rhombohedral Co3Mn in R-3m by PBEsol (remark: doubtful) => total magnetic moment per atom 0.67 Bohr magnetons per atom [lab value: Co0.75Mn0.25 (alloy, Fm-3m): saturation moment per atom = 0.5 μB (magnetisation)]